First-principles data

zinc-blende AlAs [F-43m], Be on Al's site next to C on As's site
functional: HSE06
remark: Be_Al–C_As(0) may not be converged; shallow levels aren't counted
highest stable charge state: 0 e

CaHfN2 [R-3m]
functional: r²SCAN
incompressibility: 181 GPa

PtBaF6 [R-3]
functional: r²SCAN
E above hull: 0.0 meV per atom
cohesive energy: 4.30 eV per atom
ρ_calc: 6.52 g cm⁻³
formation energy E_f calculated with spin–orbit coupling (SOC): -2.694 eV per atom

Ga4CuCa [Cmcm]
functional: r²SCAN
volume-normalized absorption cross section of a small nanosphere in water (400–700 nm): 11 μm²/μm³
volume-normalized absorption cross section of a small nanosphere in water (700–1350 nm): 2.9 μm²/μm³

CoSi2 on InGaAs2(001)
functional: r²SCAN
energy per unit interface area: 1.83 J m⁻²

GaAuMg2La [I4mm]
functional: r²SCAN
ΔE_f: -0.60 eV per atom

indium phosphide (110)/ferroelectric orthorhombic hafnium oxide (110) heterojunction
functional: r²SCAN+rVV10 with HSE06 band edges
E_v(film) - E_v(substrate): 2.63 eV
E_c(film) - E_c(substrate): -2.03 eV

ZrUTl2O6 [Fm-3m]
functional: r²SCAN with spin–orbit coupling
bandgap (r2SCAN, SOC included): 0.80 eV

Mg2PbS3 [P-3m1]
functional: LDA
calculated band gap: 1.12 eV

Hf2As2Se [P-3m1]
functional: r²SCAN
ΔE_f: -0.75 eV per atom

PbLaSbO6 [P312], +2% biaxial strain in the (11-20) plane
functional: r²SCAN
softest optical mode frequency at q = 0 (negative if unstable): 95.19 1/cm
mean electronic dielectric constant ε_∞: 4.093
long-wavelength refractive index n_∞ averaged over polarisation directions: 2.023

Al2Cu3La [Cmmm]
functional: r²SCAN
Al 3p electron count per atom (filled states): 2.5
E_F-referenced center of mass of the occupied Al 3p partial DOS: -3.05 eV

Ag2CaGe2 [I4/mmm], +2% uniaxial strain along [110]
functional: WC
calculated band gap: 0.00 eV

RhGdTe [F-43m]
functional: HSE06
calculated direct band gap: 0.98 eV

SnAu14Pd [Amm2]
functional: r²SCAN
bandgap calculated with spin–orbit coupling (SOC): 0.00 eV

AlPdTe4 [C2/m]
functional: r²SCAN+rVV10
free-carrier plasma energy without interband screening: 3.70 eV
minimum Drude plasma frequency over polarization directions: 2.66 eV
lowest volume plasmon energy E_p: 17.27 eV
plasmonic quality factor −ε_1/ε_2 at 633 nm: 0.62
opaque-surface solar absorptance α_sol: 38 %
luminous transmittance of a 10 nm thick film: 30 %

TaBaRbO4 [P2_1/m]
functional: r²SCAN+rVV10
O 2p electron count per atom (filled states): 5.0
occupied O 2p band center relative to the valence band maximum: -1.21 eV

Pd6NiV2 [Fmmm]
functional: r²SCAN with spin–orbit coupling
magnetocrystalline anisotropy energy per unit volume: 0.084 MJ/m³
magnetocrystalline anisotropy energy: 0.033 meV per magnetic atom
magnetic anisotropy field H_K: 0.86 T
magnetic hardness parameter √(K/(μ₀M_s²)): 1.32
upper limit of the energy product: 12 kJ/m³
spin magnetization: 0.25 T

CuLa2BaS4 [Cmcm]
functional: r²SCAN+rVV10
ΔE_f: -2.10 eV per atom

Cr3In2O8 [C2/m], (100) surface plane, terminated by In over 2 O
functional: r²SCAN
Cr magnetic moment (topmost sites, within atomic spheres): 2.11 μB

AgYBaTe3 [Cmcm]
functional: HSE06 with spin–orbit coupling
Seebeck coefficient S of the undoped material at 600 K: 88 μV K⁻¹
Seebeck coefficient S of the undoped material at 900 K: 28 μV K⁻¹

IrSbAs [P2_1/c], (001) surface plane, 14.7 Å film
functional: LDA
E_vac − E_F: 4.88 eV

InS [I4/mmm], In vacancy
functional: r²SCAN with HSE06 band edges
(-/0) charge transition level above the VBM: 0.00 eV
(-/0) charge transition level below the CBM: 0.62 eV

Al3PtNb2 [P6_3/mmc], on the lattice of Nb2NiAl3
functional: PBEsol
density of states within about 0.4 eV of the Fermi energy: 0.381 states/eV per atom

BaAuSn3 [I4mm]
functional: r²SCAN
V/N: 28.6 Å³ per atom
measured: volume = 27.75 Å³/atom (293 K, diffraction)

Co2AlSi2 (11-20)/magnesium fluoride (110) Schottky contact
functional: r²SCAN+rVV10 with HSE06 band edges
remark: this method failed a lab check: a barrier's change between two metals on one substrate
Schottky barrier Φ_n: 2.57 eV
Schottky barrier Φ_p: 7.06 eV

L12 Mn3Rh [Pm-3m]
functional: r²SCAN
Mn phonon band center: 190 1/cm
Rh phonon band center: 147 1/cm

Cr2MoSi [Ama2]
functional: r²SCAN
Mo 4d PDOS at E_F (states/eV/Mo atom): 0.39
Cr 3d PDOS at E_F (states/eV/Cr atom): 0.69
Si 3p PDOS at E_F (states/eV/Si atom): 0.13

B2 ZnTm
functional: rVV10
V/N: 22.0 Å³ per atom
measured: volume = 21.70 Å³/atom (diffraction)

SiC [P42/mnm]
functional: B1WC
calculated band gap: 2.98 eV
measured: SiC (4H, P63mc): band gap = 3.26 eV (indirect)

VSrOSe2 [C2/m], (201) surface plane, terminated by Se over V and, on the other side, terminated by Se over SrO
functional: r²SCAN
γ_avg: 0.70 J m⁻²
mean surface stress (f_xx + f_yy)/2 (tension positive): 0.5 N/m

TcAc2O6 [P2_1/c]
functional: r²SCAN shifted to the HSE06 gap
long-wavelength refractive index: 2.43
ion-clamped dielectric constant: 5.91
refractive index at 589 nm: 1.74
optical anisotropy Δn in the long-wavelength limit: 0.253
birefringence at a wavelength of 589 nm: 0.570
threshold energy for direct absorption of 1 per micrometer: 1.39 eV